pyrite-type platinum diantimonide by SevenNet-l3i5 (machine-learned potential) => formation energy from the elements -0.49 eV/atom [experiment: formation enthalpy = -159.6 kJ/mol (powder, high-temperature direct synthesis calorimetry)]